DFT results

Ca₂NiIrO₆ [P2₁/c] | r²SCAN+U | maximum atomic magnetic moment μ_max 1.63 Bohr magnetons | saturation magnetisation μ_0M_s 0.00 T | E(lowest non-FM order) − E(FM) -51 meV per magnetic atom
cubic perovskite CsCaCl3 [Pm-3m] | GGA-PBEsol | cell volume per atom 30.7 A^3/atom
Li₂Cd₃B₂S₇ [P1] | r²SCAN | theoretical density 3.39 g/cm3 | E_coh per atom 3.63 eV atom⁻¹
TmPt₂Si₂ [I4/mmm] | r²SCAN | rms electron velocity at the Fermi level 5.83 10⁵ m/s
BaPd₃Zn₂ [Cmmm] | r²SCAN | magnetization M 0.00 μ_B/atom
MgCd₂Te₃ [P3m1] | LDA | calculated lowest direct bandgap 1.055 eV
CrVTe4 [P2/m] | r²SCAN | formation energy per atom -0.44 eV atom⁻¹
V₂PO₄F [Cc] | r²SCAN | cell volume per atom 12.0 A^3/atom
HfZr₂AlN₄ [I4̄m2] | GGA-PBEsol | formation energy per atom -1.63 eV atom⁻¹
nickel monoiodide [Fm3̄m] | LDA | cell volume per atom 18.9 A^3/atom
CaZn₂P₂ [P3̄m1] | r²SCAN | ε_inf 9.65 | frequency of the softest optical mode at the Brillouin-zone center 92 1/cm | highest optical phonon frequency for q → 0 including the nonanalytic term 342 1/cm | dielectric factor 1/ε∞ − 1/ε0 in the Fröhlich coupling 0.0465
AuIn₂ [Fm3̄m], +2% uniaxial strain parallel to [110] | GGA-PBE | density of states within about 0.2 eV of the Fermi energy 0.350 states/eV per atom | Fermi-surface average of vF 11.36 10⁵ m/s | total energy per atom referenced to zero strain 1.222 meV per atom | stress along the uniaxial loading direction (positive for tension) 0.940 GPa
SnSSe [P3m1], 2D sheet, N = 2 layers | PBE+D3(BJ) | calculated energy band gap 0.79 eV [expt.: SnSSe (alloy, P-3m1): band gap 1.59 eV (nanostructure, diffuse reflectance)]
zinc-blende indium antimonide [F4̄3m], at 8 GPa | GGA-PBEsol (remark: without LO-TO splitting) | highest-frequency Γ mode without LO–TO splitting 208 1/cm [expt.: InSb (zincblende, F-43m) at ambient pressure: highest zone-centre phonon 179.6 cm⁻¹ (300 K, polarized micro-Raman)]
Ca₄Se₃Cl₂ [C2/m] | r²SCAN+rVV10 | magnetization M 0.00 μ_B/atom
Sr2H2ICl [P4mm] | crystal optics for second-harmonic generation (r²SCAN's bands, shifted to HSE06's gap) | 1064 nm birefringence 0.014
Li₇V₂O₂Br₉ [Immm] | r²SCAN+U+rVV10 | calculated direct band gap 1.50 eV
GdTiN₂ [R3̄m] | r²SCAN | cell volume per atom 12.0 A^3/atom
cubic perovskite cesium cadmium fluoride | LDA | cell volume per atom 16.8 A^3/atom
SbVC₂ [R3m], 2D sheet, N = 3 layers | PBE+D3(BJ) | cleavage energy Ecl 0.47 J/m²
NiBi₆Br [Cm] | r²SCAN+rVV10 | plasma frequency anisotropy ωp,max/ωp,mid 3.4
lithium oxide [Fm3̄m] | r²SCAN, of the electrons alone, at long wavelengths | index of refraction 1.654 | optical anisotropy Δn 0.000 [expt.: refractive index 1.644 (cubic, at 589 nm, 298 K)]
LiOH·3H₂O [Cc] | r²SCAN+D4 | theoretical density 1.33 g/cm3 | formation energy with respect to competing phases 18 meV per atom
LiAgGa₂Te₄ [I4̄], potassium dopant on a silver site, substitution level 1/4 | PET-OMat-S (machine-learned potential) | substitution energy -0.56 eV